First-principles data

Sr3PdGa3Ge2 (P-62m) / r²SCAN / optical reflectivity R at 450 nm: 48 % / optical reflectivity R at 550 nm: 58 % / optical reflectivity R at 633 nm: 57 % / optical reflectivity R at 650 nm: 56 %
CoTiO<sub>3</sub> (R-3), at 300 K / r2SCAN+U / a-axis lattice thermal conductivity of a single 100 nm grain: 6.3 W/(m·K) / intragrain lattice thermal conductivity along b for a grain size of 100 nm: 6.3 W/(m·K) / grain-interior phonon thermal conductivity parallel to c at 100 nm grain size: 5.8 W/(m·K)
Fe<sub>3</sub>CoPtNi<sub>7</sub> (Pmmm), +1% biaxial strain in the (001) plane, other dimensions held / PBEsol / magnetic moment: 1.27 μB/atom
Li<sub>4</sub>NiTaO<sub>6</sub> (C2) / r2SCAN+U / valence-band separation E<sub>v1</sub> − E<sub>v2</sub> within the VBM spin channel: 0.74 eV
Ca<sub>2</sub>PdAg (P2<sub>1</sub>/m) / r²SCAN / DOS(E<sub>F</sub>): 0.41 per eV per atom
YSc<sub>2</sub>N<sub>3</sub> (P-3m1) / HSE06+SOC / Seebeck coefficient S<sub>a</sub> of the undoped material at 600 K: -279 μV/K / Seebeck coefficient S<sub>a</sub> of the undoped material at 900 K: -188 μV/K / intrinsic Seebeck coefficient along the c axis at 600 K: -298 μV/K / intrinsic Seebeck coefficient along the c axis at 900 K: -212 μV/K
TiVCo<sub>2</sub> (P4/mmm) / r²SCAN / real permittivity ε′ at 633 nm: 14 / Im(ε) at 633 nm: 22
NaEuGeO4 (Pnma), at 600 K / r²SCAN / upper cut-off frequency enclosing 50% of the integrated spectral thermal conductivity κ(ω) for 100 nm grains: 58 1/cm / upper cut-off frequency enclosing 90% of the integrated spectral thermal conductivity κ(ω) for 100 nm grains: 154 1/cm
UFeGa (P-62m), no spin / r²SCAN / formation energy: -0.01 eV/atom
Hf4AuGaC2 (P-6m2) / r²SCAN / electric field gradient V<sub>zz</sub> at Ga: -17.1 ×10²¹ V/m² / EFG asymmetry parameter η at the Ga site: 0.00 / magnitude of e²qQ/h at the Ga site: 70.5 MHz / highest Ga NQR frequency: 35.3 MHz / EFG asymmetry parameter η at the C site: 0.00
ordered Mg<sub>0.8</sub>Zn<sub>0.2</sub>Se (R3m) / r2SCAN+rVV10 / electron DOS effective mass: 0.21 m_e / electron effective density of states (Nc) at room temperature: 2.4e+18 per cm³ / energy separation between the two lowest conduction bands: 0.99 eV / hole effective mass m<sub>p</sub>*: 1.3 m_e / hole density-of-states effective mass: 2.6 m_e / hole effective density of states (Nv) at room temperature: 1.1e+20 per cm³
Al<sub>x</sub>Ga<sub>1−x</sub>N (x = 0.625)/In<sub>x</sub>Al<sub>1−x</sub>N (x = 0.25) heterojunction on a (0001) Al<sub>0.625</sub>Ga<sub>0.375</sub>N substrate / HSE06+SOC (remark: this method failed a lab check: barrier for holes) / hole barrier from Al<sub>0.625</sub>Ga<sub>0.375</sub>N into In<sub>0.25</sub>Al<sub>0.75</sub>N: -0.323 eV
ScRuGa (101) (Imma), terminated by half a layer of Ga, with Sc beneath / r²SCAN / azimuthally averaged tensile surface stress: 1.8 N/m
Mg<sub>3</sub>InAsSe<sub>3</sub> (R3m) / r²SCAN / magnetic moment: 0.00 μB/atom
Ba2Zn2SiGe (P-6m2), on the lattice of Ba2Zn2SiSn / HSE06 / lowest zone-center optical phonon frequency (negative if imaginary): 59.95 1/cm
Sr<sub>2</sub>NiTeO<sub>6</sub> (I4/m) / HSE06 / calculated E<sub>gap</sub>: 3.80 eV; vs expt.: Sr2NiTeO6 (C2/m): band gap = 3.97 eV (powder, diffuse reflectance)
ordered SnSe<sub>0.25</sub>Te<sub>1.75</sub> (Cm) / r2SCAN+rVV10 / theoretical density: 6.179 g cm⁻³ / average nearest-neighbor distance: 2.842 Å / cell length a: 26.32 Å / lattice parameter b: 4.296 Å / lattice parameter c: 7.088 Å / conventional unit cell angle β: 103.9 °
ordered BaEuIn<sub>0.5</sub>Ga<sub>1.5</sub>Al<sub>2</sub> (I4mm) / HSE06 / volume per atom: 27.2 Å³ per atom
MoSiSe<sub>4</sub> (P-3m1) / vdW-DF-cx / magnetic moment: 0.00 μB/atom
PdTi<sub>4</sub>Se<sub>8</sub> (R-3m) / r²SCAN / shear modulus of elasticity: 11.9 GPa / Young's modulus (Y): 32.9 GPa / negative ratio of transverse to axial strain: 0.39 / theoretical density: 5.35 g cm⁻³ / B: 46.0 GPa / A^U: 76
B<sub>7</sub>C<sub>4</sub>N<sub>7</sub> (Cc) / r²SCAN / K<sub>0</sub>: 133 GPa
kesterite CdCu<sub>2</sub>GeSe<sub>4</sub> / r²SCAN / strong-absorption edge at α = 10 × 10⁴ cm⁻¹: 1.163 eV / power reflection coefficient at 589 nm: 23.54 % / RI at 589 nm: 2.593 / extinction coefficient at 589 nm: 0.810 / RI at 193 nm: 2.124 / extinction coefficient at 193 nm: 1.889
Sr<sub>2</sub>FeGeO<sub>6</sub> (Fm-3m) / r2SCAN+U / electric field gradient V<sub>zz</sub> at Sr: 0.00 ×10²¹ V/m² / electric field gradient V<sub>zz</sub> at Fe: 0.00 ×10²¹ V/m² / electric field gradient V<sub>zz</sub> at Ge: 0.00 ×10²¹ V/m² / electric field gradient V<sub>zz</sub> at O: 12.4 ×10²¹ V/m² / EFG asymmetry parameter η at the O site: 0.00 / magnitude of e²qQ/h at the O site: 7.71 MHz
Sr<sub>2</sub>La<sub>2</sub>MgTi<sub>3</sub>O<sub>12</sub> (P1) / HSE06 / calculated band gap including spin-orbit coupling: 3.66 eV
Mo<sub>2</sub>OsB<sub>2</sub> (Pnnm) / r²SCAN / theoretical density: 12.08 g cm⁻³ / energy above the lowest-energy combination of other phases: 49 meV per atom / atomization energy per atom: 6.69 eV/atom / DOS(E<sub>F</sub>): 0.56 per eV per atom
Mn<sub>2</sub>Co<sub>2</sub>IrPtGa<sub>2</sub> (P-4m2) / r²SCAN / plasma frequency ω<sub>p</sub>: 4.31 eV / root-mean-square Fermi velocity: 5.38 ×10⁵ m/s / figure of merit ρ<sub>0λ</sub>: 15.2 ×10⁻¹⁶ Ω m² / lowest plasma frequency ω<sub>p</sub>: 4.18 eV / ω<sub>p</sub>,max: 4.38 eV / ρλ product along the best axis: 14.6 ×10⁻¹⁶ Ω m²
Ag<sub>2</sub>AlGeSe<sub>4</sub> (I-4) / r2SCAN+rVV10 / μ_Ge: 0.11 Bohr magnetons / μ_Se: 0.08 Bohr magnetons
Ge/Al<sub>0.0625</sub>Ga<sub>0.9375</sub>As<sub>0.8125</sub>P<sub>0.1875</sub> heterojunction on a (110) Ge substrate / HSE06+SOC (remark: this method failed a lab check: barrier for electrons) / electron barrier from Ge into Al<sub>0.0625</sub>Ga<sub>0.9375</sub>As<sub>0.8125</sub>P<sub>0.1875</sub>: 0.106 eV
RbNdO<sub>2</sub> (R-3m), free carriers (electrons) / r2SCAN+SOC / Seebeck coefficient S at T = 600 K and doping concentration 1e+18 cm⁻³: -624 μV/K / Seebeck coefficient S at T = 600 K and doping concentration 1e+19 cm⁻³: -426 μV/K / Seebeck coefficient S at T = 600 K and doping concentration 1e+20 cm⁻³: -234 μV/K / Seebeck coefficient S at T = 600 K and doping concentration 1e+21 cm⁻³: -81 μV/K
orthorhombic SiP / r2SCAN+rVV10 / volume per atom: 20.8 Å³ per atom; vs expt.: volume = 20.64 Å³/atom (293 K, diffraction)
Ca3Ag2In (P4/mmm) / LDA / volume per atom: 23.9 Å³ per atom
Na<sub>2</sub>ZnPbSeS<sub>3</sub> (Cm) / r²SCAN / lowest zone-center optical phonon frequency (negative if imaginary): 55.08 1/cm